First-principles data

According to r2SCAN+rVV10, Ga1 Pd2 Te3 [P3̄m1, no. 164] has an optical reflectivity R at 450 nm of 62 %, an optical reflectivity R at 550 nm of 68 %, an optical reflectivity R at 633 nm of 69 % and an optical reflectivity R at 650 nm of 69 %.
At the r2SCAN meta-GGA level, the (1 0 2) surface plane of Hf1 Pt1 Sr1 [P4/nmm, no. 129] (top layer Hf, then Pt) shows a mean in-plane tensile surface stress of 0.9 N/m.
At the r2SCAN meta-GGA level, B2 Cs1 Pt2 [C2/m, no. 12] shows an enthalpy of formation of -0.43 eV/atom.
According to r2SCAN meta-GGA, Al1 Cu1 Ge1 Se4 [I4̄, no. 82] has a stiffness coefficient c11 of 68.2 GPa, a stiffness coefficient c12 of 31.9 GPa, a stiffness coefficient c13 of 34.3 GPa, a stiffness coefficient c33 of 70.7 GPa, a stiffness coefficient c44 of 37.1 GPa and a stiffness coefficient c66 of 39.5 GPa.
At the r2SCAN+U level, Ag1 Co1 F7 Na2 [C2/c, no. 15] shows a magnetization M of 0.00 Bohr magnetons per atom.
At the r2SCAN meta-GGA level, silver aluminum telluride [P3m1, no. 156] shows a lowest zone-centre optic mode frequency (negative when imaginary) of 54.69 cm⁻¹.
According to r2SCAN+rVV10, Ga4 Sb2 Sn1 Te1 [I4̄2m, no. 121] (at T = 300 K) has a median mean free path of heat-carrying phonons of 180 nm, a median heat-carrier speed of 2.1 km s⁻¹ and a median phonon lifetime (heat-carrying modes) of 100 ps.
According to r2SCAN meta-GGA, the 193Ir nuclear gamma resonance (NGR) spectrum of B2 Ir2 Pt1 [I4/mmm, no. 139] has a δIS (Ir, rel. to Ir metal) of 0.07 mm/s.
At the r2SCAN meta-GGA level, RuPt8 [I4/mmm] shows a size of the spin moment per ruthenium atom with spin-orbit interaction included of 1.88 μ_B, a size of the spin moment per platinum atom with spin-orbit interaction included of 0.29 μ_B and a total spin moment (SOC included) of 4.10 μB per formula unit.
At the DFT (PBEsol) level, magnesium oxide (under uniaxial strain of +1% in the [001] direction) shows a volume per atom of 9.4 Å³ per atom. When unstrained MgO (Fm-3m) is measured, the volume is 9.34 Å³/atom (diffraction).
At the r2SCAN meta-GGA level, the (0 1 0) surface plane of Cl1 O3 Se1 Tm1 [Pnma, no. 62] (top layer O, then TmSeOCl) (remark: 4f levels left out) shows a height of occupied surface states above the valence-band maximum (VBM) of 0.23 eV and a mean in-plane tensile surface stress of 0.6 N/m.
According to r2SCAN meta-GGA, RuPd7 [Fm-3m] has a σ_abs/V for a small spherical nanoparticle in water at λ = 400–700 nm of 12 μm²/μm³ and a σ_abs/V for a small spherical nanoparticle in water at λ = 700–1350 nm of 2.3 μm²/μm³.
At the r2SCAN meta-GGA level, Au5 Ge3 La2 [Ibam, no. 72] shows a worst-axis ρ0λ of 23.4 ×10⁻¹⁶ Ω m².
At the r2SCAN meta-GGA level, CaAg4Sb2 [R-3m] shows a minimum Ag–Sb interatomic distance of 2.80 angstrom and a minimum Ca–Sb interatomic distance of 3.26 angstrom.
According to r2SCAN meta-GGA, As2 Ge1 S1 Y4 [P2/m, no. 10] has an ε2^inter(3 eV) of 8.7 and an ε2^inter(5 eV) of 8.5.
According to BEEF-vdW, RhIn2 [Fm-3m] has a lowest zone-centre optic mode frequency (negative when imaginary) of 132.4 cm⁻¹.